First-principles data

| crystal | space group | system | functional | remark | result | lab value |
|---|---|---|---|---|---|---|
| CaSiN2 | Pbca, #61 | - | r²SCAN | - | S_vib at 50 K 3.2 J/(mol K); S_vib at 100 K 13.2 J/(mol K); S_vib at 200 K 37.6 J/(mol K); S_vib at 298 K 60.8 J/(mol K); S_vib at 600 K 115.2 J/(mol K); S_vib at 1000 K 162.4 J/(mol K) | - |
| ζ-Cu10Sb3 | - | - | r²SCAN | - | E_above_hull 86 meV atom⁻¹; cohesive energy 3.50 eV atom⁻¹; density of states at the Fermi level 0.21 per eV per atom; band-structure Sommerfeld coefficient γ_band 6.4 mJ/(mol K²); crystallographic density Dx 9.00 g cm⁻³; formation enthalpy with spin-orbit coupling 0.089 eV atom⁻¹ | - |
| NiPtGa | C2/m | - | r²SCAN | - | E_above_hull 11 meV atom⁻¹; cohesive energy 4.88 eV atom⁻¹; density of states at the Fermi level 0.39 per eV per atom; band-structure Sommerfeld coefficient γ_band 2.79 mJ/(mol K²); crystallographic density Dx 13.51 g cm⁻³; formation enthalpy with spin-orbit coupling -0.469 eV atom⁻¹ | - |
| ordered Ta0.25Nb0.75Te2 | P-6m2, #187 | - | r²SCAN+rVV10 | - | E_above_hull 11 meV atom⁻¹; cohesive energy 4.57 eV atom⁻¹; density of states at the Fermi level 0.45 per eV per atom; band-structure Sommerfeld coefficient γ_band 3.15 mJ/(mol K²); crystallographic density Dx 7.45 g cm⁻³ | - |
| Ir2OsTe6 | Pnma | element: Te | r²SCAN, harmonic, at constant volume | - | r²SCAN-calculated harmonic lattice heat capacity Cv at 298 K 214.2 J/(mol K) | - |
| SnIrNb6 | Pm-3, #200 | - | r²SCAN | - | E_above_hull 46 meV atom⁻¹; cohesive energy 6.43 eV atom⁻¹; density of states at the Fermi level 1.01 per eV per atom; band-structure Sommerfeld coefficient γ_band 19.04 mJ/(mol K²); crystallographic density Dx 10.13 g cm⁻³; formation enthalpy with spin-orbit coupling -0.319 eV atom⁻¹ | - |
| WMo5 | C2/m | - | r²SCAN | - | E_above_hull 3 meV atom⁻¹; cohesive energy 6.02 eV atom⁻¹; density of states at the Fermi level 0.51 per eV per atom; band-structure Sommerfeld coefficient γ_band 7.20 mJ/(mol K²); crystallographic density Dx 11.71 g cm⁻³; formation enthalpy with spin-orbit coupling 0.005 eV atom⁻¹ | - |
| IrNi2La8 | C2/m, #12 | - | r²SCAN | - | E_above_hull 42 meV atom⁻¹; cohesive energy 4.63 eV atom⁻¹; density of states at the Fermi level 0.91 per eV per atom; band-structure Sommerfeld coefficient γ_band 23.6 mJ/(mol K²); crystallographic density Dx 6.71 g cm⁻³; formation enthalpy with spin-orbit coupling -0.268 eV atom⁻¹ | - |
| C14H8Li2O4 | P21/c | - | r²SCAN+rVV10 | - | S_vib at 50 K 28 J/(mol K); S_vib at 100 K 76 J/(mol K); S_vib at 200 K 174 J/(mol K); S_vib at 298 K 269 J/(mol K); S_vib at 600 K 526 J/(mol K); S_vib at 1000 K 790 J/(mol K) | - |
| Rh2MgCa2 | Immm, #71 | - | PBEsol+DMFT | - | Sommerfeld constant 4.710 mJ/(mol K²) | - |
| LaMgCoGe2 | I-4m2 | - | r²SCAN | - | E_above_hull 91 meV atom⁻¹; cohesive energy 4.13 eV atom⁻¹; density of states at the Fermi level 0.36 per eV per atom; band-structure Sommerfeld coefficient γ_band 4.25 mJ/(mol K²); crystallographic density Dx 6.16 g cm⁻³ | - |
| La2Ni4BiAs3 | P-4m2 | - | r²SCAN | - | E_above_hull 87 meV atom⁻¹; cohesive energy 4.49 eV atom⁻¹; density of states at the Fermi level 0.47 per eV per atom; band-structure Sommerfeld coefficient γ_band 11.2 mJ/(mol K²); crystallographic density Dx 8.61 g cm⁻³; formation enthalpy with spin-orbit coupling -0.738 eV atom⁻¹ | - |
| AlCu4Y5 | P4/mmm, #123 | - | r²SCAN | - | E_above_hull 28 meV atom⁻¹; cohesive energy 4.24 eV atom⁻¹; density of states at the Fermi level 0.63 per eV per atom; band-structure Sommerfeld coefficient γ_band 14.8 mJ/(mol K²); crystallographic density Dx 5.65 g cm⁻³ | - |
| ordered Hf0.5Ti0.5SeTe | P3m1, #156 | -1% biaxial strain in the (0001) plane | PBEsol+DMFT | - | Sommerfeld constant 2.535 mJ/(mol K²) | - |
| 58.5SiO2–17Al2O3–24.6HfO2 glass (mol%) | - | - | r²SCAN+rVV10 | a learned potential made the glass | vibrational entropy at 300 K 1.84 k_B per atom; ZPE 93.1 meV atom⁻¹ | - |
| Sr2Pt4Ge3Sb | P-4m2 | - | r²SCAN | - | E_above_hull 31 meV atom⁻¹; cohesive energy 4.88 eV atom⁻¹; density of states at the Fermi level 0.44 per eV per atom; band-structure Sommerfeld coefficient γ_band 10.4 mJ/(mol K²); crystallographic density Dx 10.42 g cm⁻³; formation enthalpy with spin-orbit coupling -0.805 eV atom⁻¹ | - |
| CoZr2 | Pnma, #62 | - | r²SCAN | - | E_above_hull 41 meV atom⁻¹; cohesive energy 5.54 eV atom⁻¹; density of states at the Fermi level 0.77 per eV per atom; band-structure Sommerfeld coefficient γ_band 5.46 mJ/(mol K²); crystallographic density Dx 7.20 g cm⁻³ | CoZr2 (I4/mcm): Sommerfeld coefficient 27.99 mJ/(mol K²) (at a low temperature, by calorimetry) |
| Cr2DyGe2 | I4/mmm, #139 | - | r²SCAN | - | E_above_hull 0.0 meV atom⁻¹; density of states at the Fermi level 0.41 per eV per atom; band-structure Sommerfeld coefficient γ_band 4.80 mJ/(mol K²); crystallographic density Dx 7.62 g cm⁻³; μ_net without 4f moments 0.00 μB per formula unit | - |
| AlMgAg2S4 | I-4, #82 | - | r²SCAN | - | E_above_hull 91 meV atom⁻¹; cohesive energy 3.67 eV atom⁻¹; density of states at the Fermi level 0.54 per eV per atom; band-structure Sommerfeld coefficient γ_band 10.16 mJ/(mol K²); crystallographic density Dx 3.71 g cm⁻³ | - |
| Tl3TeS3 | C2/m, #12 | - | r²SCAN+rVV10 | - | E_above_hull 74 meV atom⁻¹; cohesive energy 2.93 eV atom⁻¹; density of states at the Fermi level 0.08 per eV per atom; band-structure Sommerfeld coefficient γ_band 1.33 mJ/(mol K²); crystallographic density Dx 6.71 g cm⁻³; formation enthalpy with spin-orbit coupling -0.195 eV atom⁻¹ | - |
| In2SrGeSi | P3m1, #156 | - | r²SCAN | - | E_above_hull 62 meV atom⁻¹; cohesive energy 3.36 eV atom⁻¹; density of states at the Fermi level 0.08 per eV per atom; band-structure Sommerfeld coefficient γ_band 0.95 mJ/(mol K²); crystallographic density Dx 5.26 g cm⁻³ | - |
| SnZn3Y4 | R-3m, #166 | - | r²SCAN | - | E_above_hull 71 meV atom⁻¹; cohesive energy 3.51 eV atom⁻¹; density of states at the Fermi level 0.63 per eV per atom; band-structure Sommerfeld coefficient γ_band 11.84 mJ/(mol K²); crystallographic density Dx 5.88 g cm⁻³; formation enthalpy with spin-orbit coupling -0.492 eV atom⁻¹ | - |
| MoCrB | Pmma | - | r²SCAN | - | E_above_hull 59 meV atom⁻¹; cohesive energy 5.40 eV atom⁻¹; density of states at the Fermi level 0.44 per eV per atom; band-structure Sommerfeld coefficient γ_band 3.09 mJ/(mol K²); crystallographic density Dx 8.21 g cm⁻³ | - |
| PrAsO4 | I41/a | - | r²SCAN | - | constant-volume heat capacity (Cv, 50 K) 16.8 J/(mol K); constant-volume heat capacity (Cv, 100 K) 48.6 J/(mol K); constant-volume heat capacity (Cv, 200 K) 88.8 J/(mol K); constant-volume heat capacity (Cv, 298 K) 110.4 J/(mol K); constant-volume heat capacity (Cv, 600 K) 136.2 J/(mol K); constant-volume heat capacity (Cv, 1000 K) 144.6 J/(mol K) | - |
| In3Ru2Ce2 | Pnma, #62 | - | r²SCAN | - | E_above_hull 11 meV atom⁻¹; cohesive energy 4.55 eV atom⁻¹; density of states at the Fermi level 0.48 per eV per atom; band-structure Sommerfeld coefficient γ_band 7.84 mJ/(mol K²); crystallographic density Dx 8.75 g cm⁻³ | - |
| kotulskite (PdTe) | - | - | r²SCAN with the coupling to phonons | - | r2SCAN Sommerfeld coefficient 6.22 mJ/(mol K²) | Sommerfeld coefficient 6.3 mJ/(mol K²) (below 10 K, from the heat capacity, on a polycrystal) |
| Ca4CuZn3 | Pmm2 | - | r²SCAN | - | E_above_hull 2 meV atom⁻¹; cohesive energy 2.29 eV atom⁻¹; density of states at the Fermi level 0.67 per eV per atom; band-structure Sommerfeld coefficient γ_band 12.72 mJ/(mol K²); crystallographic density Dx 3.41 g cm⁻³ | - |
| CoRh | I41/amd, #141 | - | PBEsol+DMFT | - | Sommerfeld constant 20.12 mJ/(mol K²) | - |
| PdTa | P4/nmm, #129 | - | r²SCAN, harmonic, at constant volume | - | r²SCAN-calculated harmonic lattice heat capacity Cv at 298 K 48.0 J/(mol K) | - |
| Au2Co3Ta2 | R-3m, #166 | - | PBEsol+DMFT | - | Sommerfeld constant 18.480 mJ/(mol K²) | - |
| ZnFeP2O7 | P-1 | - | r²SCAN+U | - | constant-volume heat capacity (Cv, 50 K) 29 J/(mol K); constant-volume heat capacity (Cv, 100 K) 77 J/(mol K); constant-volume heat capacity (Cv, 200 K) 142 J/(mol K); constant-volume heat capacity (Cv, 298 K) 182 J/(mol K); constant-volume heat capacity (Cv, 600 K) 238 J/(mol K); constant-volume heat capacity (Cv, 1000 K) 260 J/(mol K) | - |
| ordered Hf0.75Ti0.25Fe | P4/mmm, #123 | - | PBEsol+DMFT | - | Sommerfeld constant 2.286 mJ/(mol K²) | - |